Computed values

Task: estimate the rVV10 result for Xe [P63/mmc] (at 3 GPa).
Answer: volume 43 Å³/atom

Q: What does vdW-DF2 give for srebrodolskite (dicalcium ferrite)?
A: The energy of formation is -2.4 eV/atom.
Measurements on it find a formation enthalpy of -511.3 kcal/mol, or -2.4636 eV/atom (298 K).

Task: estimate the r²SCAN + SOC result for Mg₂NaNpO₆ [#146].
Answer: valence spin splitting 83 meV and conduction spin splitting 23 meV

Task: estimate the r2SCAN meta-GGA result for indium(II) telluride (InTe) [#12].
Answer: r2SCAN gap without the coupling 0.41 eV
Experimentally, InTe (tetragonal TlSe-type, I4/mcm) has a band gap of 0.4 eV (77 K, scanning tunnelling spectroscopy).

Q: What does r²SCAN+U+rVV10 give for iron monoxide (FeO) [#15]?
A: The volume is 10 Å³/atom.
In the lab, FeO (R-3m) shows a volume of 10.05 Å³/atom (10 K, diffraction).

Q: What does r2SCAN meta-GGA give for Ag5Al2F12 [C2/m] (remark: without LO-TO splitting)?
A: The top optical phonon is 703 cm-1.

Q: What does r²SCAN+U give for BiCrO₆Sb [#102] (remark: may be too low, without LO-TO splitting)?
A: The highest phonon frequency is 716 cm-1.

Q: What does HSE06 hybrid DFT give for CuGa₃P₂Se₂ [#115]?
A: The calculated least direct gap is 1.63 eV.

Q: What does r2SCAN meta-GGA give for AgZn₃Zr₁₂ [#123]?
A: The electrons per atom (filled shells, Zr 4d) is 3.3, the band centre from the Fermi level (filled shells, Zr 4d) is -1.27 eV, the electrons per atom (filled shells, Ag 4d) is 9.7, the band centre from the Fermi level (filled shells, Ag 4d) is -4.98 eV, the electrons per atom (filled shells, Zn 3d) is 9.9 and the band centre from the Fermi level (filled shells, Zn 3d) is -6.71 eV.

Q: What does r2SCAN meta-GGA give for Ti2VPtC [P4/mmm] (remark: metallic, and in good metals electrons carry most of the heat)?
A: The bulk over shear modulus is 1.87, the longitudinal sound speed is 6.34 km/s, the transverse sound speed is 3.55 km/s, the mean sound speed is 3.95 km/s, the Debye temperature is 492 K and the minimum lattice thermal conductivity is 1.3 W/(m K).

Q: What does HISS give for KNaPRb [#186]?
A: The lowest optical phonon at the zone centre (negative if imaginary) is 52.99 cm⁻¹.

Q: What does r²SCAN+rVV10 with HSE06 band edges give for a film of Cu₂ZnGeS₄(110) on InP(110)?
A: The valence offset (film less substrate) is -0.597 eV and the conduction offset (film less substrate) is -0.317 eV.

Task: estimate the r2SCAN meta-GGA result for the (110) surface of CdSO4 [Cmcm] (ending in half a plane of Cd over O).
Answer: outer atoms move out from slab middle (Cd) -1.02 Å

Q: What does r2SCAN meta-GGA give for the (112) surface of Ni2B [Pnma] (no spin)?
A: The work function is 5.1 eV.

Q: What does r2SCAN meta-GGA give for Ir₅Mn [#8]?
A: The largest spin moment within a sphere is 3.60 μB.

Q: What does r2SCAN meta-GGA give for Na5Y4Si4O16F [I-4] (at 300 K)?
A: The median speed (heat carriers) is 3.3 km/s.